First-principles data

Within LDA, cubic InOSn₃ (Pm3̄m) is found to have a frequency of the lowest Γ-point optical mode (negative values denote imaginary frequencies) of -147.1 cm^-1.

Within r2SCAN shifted to the HSE06 gap, rhombohedral GeK₂O₁₂Te₃ (R3̄m) is found to have a direct absorption onset at α = 1 μm⁻¹ of 3.67 eV, a calculated absorption onset relative to the band gap of 0.98 eV, a direct absorption onset at α = 10 μm⁻¹ of 4.63 eV, a direct absorption coefficient at 589 nm of 0.00 per μm and a limiting efficiency of a 0.5-micrometre-thick solar cell based on the direct absorption spectrum of 0.6 %.

Within r2SCAN shifted to the HSE06 gap+SOC, K2ZnPo2 (Ibam) is found to have a calculated absorption onset relative to the band gap of 0.12 eV, a direct absorption onset at α = 10 μm⁻¹ of 2.26 eV, a direct absorption coefficient at 589 nm of 6.0 per μm and a limiting efficiency of a 0.5-micrometre-thick solar cell based on the direct absorption spectrum of 30.4 %.

Immm V3B4(001) on Fm-3m MgO(100), fit 2 was studied in r2SCAN+rVV10, where its minimum distance across the interface d_min equals 2.33 Å and its interface dipole barrier equals 2.45 eV.

perovskite neodymium chromite was studied in r2SCAN+U, where its electron effective mass along b equals 0.89 mₑ, its electron effective mass along the c axis equals 1.3 mₑ and its m_e*[100] equals 1.3 mₑ.

The Cl_S defect in trigonal Ag₂BaS₂ (P3̄m1) (in the growth that favours it most) was studied in r2SCAN with HSE06 band edges, where its formation energy at the VBM for charge state +1 equals -0.14 eV and its formation energy at the VBM for charge state 0 equals 1.81 eV.

Within r2SCAN+rVV10 with HSE06 band edges, Na(110)/HfO₂(111) (baddeleyite structure) is found to have an n-type Schottky barrier height of 0.84 eV.

The Vac_Cs defect in monoclinic Al₂Cs₃Sb₃ (P2₁/m) (site 2e at 0.35 0.25 0.94, in the growth that favours it most) was studied in r2SCAN+rVV10 with HSE06 band edges, where its formation energy ΔE_f with the Fermi level at the center of the bandgap equals 0.48 eV.

ferroelectric lead bismuth niobate was studied in r2SCAN shifted to the HSE06 gap, where its refractive index at 589 nm for light polarized along a equals 2.42, its index of refraction along b at a wavelength of 589 nm equals 2.45 and its RI at 589 nm (along c) equals 2.41.

Within r2SCAN+rVV10, tetragonal CuS₄SbTl₂ (I4̄) is found to have an average electron effective mass of 0.62 mₑ.

O on P's site in Mg2ZnP2 (P3m1) (site 1c at 2/3 1/3 0.13) was studied in HSE, where its (+/−) defect level above the top of the valence band equals 1.50 eV and its (+/−) defect level below the bottom of the conduction band equals 0.15 eV.

monoclinic F₈Rb₂V₃ (C2/m) was studied in r2SCAN+U, where its magnetic moment equals 0.23 μB per atom.

triclinic Al₃Mg₈ (P1̄) was studied in r²SCAN, where its electronic density of states at the Fermi level N(E_F) equals 0.35 per eV per atom.

Within r²SCAN, tetragonal B₂Ru₅Ta₃ (P4/mbm) is found to have an unscreened plasma energy of the conduction electrons of 2.63 eV, a minimum principal-axis bare plasma energy ħω_p,min of 0.84 eV, a threshold photon energy ħω_ib for interband absorption of 0.61 eV, a fraction of incident sunlight absorbed by an opaque specimen of 46 %, a visible transmittance T_vis at a film thickness of 10 nm of 13 % and a bandwidth of hyperbolic dispersion of 0.37 eV.

rhombohedral MnNb₂Ti₃ (R3̄m) was studied in HSEsol, where its frequency of the lowest Γ-point optical mode (negative values denote imaginary frequencies) equals 139.5 cm^-1.

Within r2SCAN+rVV10, hexagonal WSe₂(0001)/orthorhombic PdF₄(110) is found to have an ideal work of separation of 0.554 J m-2, a minimum distance across the interface d_min of 2.72 Å and an interface dipole barrier of -3.51 eV.

Within r²SCAN, rhombohedral ErO₂Rb (R3̄m) (remark: without LO-TO splitting) is found to have a highest Γ-point phonon frequency of 492 cm^-1.

tetragonal Bi₂OSr₄ (I4mm) was studied in r2SCAN+rVV10, where its bulk-to-shear modulus ratio equals 1.48, its P-wave velocity V_P equals 3.55 km/s, its shear wave velocity equals 2.12 km/s, its average speed of sound equals 2.34 km/s, its Debye temperature equals 222 K and its minimum lattice thermal conductivity equals 0.44 W m⁻¹ K⁻¹.

Within r2SCAN+U+rVV10, orthorhombic Cl₃ITi₂ (Pmn2₁) is found to have a Ti-projected spin moment magnitude from a calculation with spin-orbit coupling of 1.55 μB.

UAs2 (P4/nmm) was studied in r²SCAN, where its Fermi-level DOS including spin-orbit effects equals 0.53 per eV per atom.

The In_Cd defect in triclinic Ag₂CdGa₂S₈Zn₃ (P1) (in the growth that favours it most) was studied in r2SCAN with HSE06 band edges, where its formation energy at the VBM for charge state +1 equals -1.15 eV and its formation energy at the VBM for charge state -1 equals 3.78 eV.

Within r²SCAN, tetragonal Cs₂F₄Sr (I4/mmm) (+1% biaxial strain in the (001) plane, other dimensions held) (remark: without LO-TO splitting) is found to have a highest Γ-point phonon frequency of 348 cm^-1.

Within BEEF-vdW, tetragonal Au₇Ru (I4/mmm) is found to have a magnetic moment of 0.00 μB per atom.

monoclinic Al₃C₃Ta₄Zr₂ (C2/c) was studied in r²SCAN, where its C46 equals 0.0 GPa.

Within r²SCAN, orthorhombic barium plumbate is found to have a volume per atom of 15.8 Å3/atom. Measurements on BaPbO3 (Imma) find a volume of 15.44 Å³/atom (diffraction).

Pn-3m Cu2O(110) on R-3m RbLuSe2(10-14) was studied in r2SCAN+rVV10, where its ideal work of separation equals 1.19 J m-2, its minimum distance across the interface d_min equals 2.20 Å and its interface dipole barrier equals 0.893 eV.

amorphous La29Hf26Al24Zr21 oxynitride with 6% N was studied in r2SCAN+rVV10 (remark: a learned potential made the glass; this method failed its lab check; its conductivities tend to be low), where its Allen-Feldman thermal conductivity at 600 K equals 0.924 W m⁻¹ K⁻¹.

FeNiRhCu (F-43m) was studied in r²SCAN, where its volume per atom equals 12.1 Å3/atom.

tetragonal CdNb₂Ru₄Sn (I4₁/amd) was studied in r2SCAN+rVV10, where its formation enthalpy equals -0.30 eV/atom.

tetragonal Al₂MnNb (P4/mmm) was studied in r²SCAN, where its largest sphere-integrated spin magnetisation equals 3.62 μB.

Li5Sn2 (R-3m) was studied in r²SCAN, where its formation enthalpy equals -0.44 eV/atom. Experiment gives it a formation enthalpy of -282 kJ/mol (δ).

Within r²SCAN, Mn5Si3-type Zr5Si3 (P63/mcm) is found to have a lightness in the CIE L*a*b* color space of 76, an a* coordinate in CIELAB color space of 2, a yellowness (b*) of -1 and a C* (CIELAB color) of 2.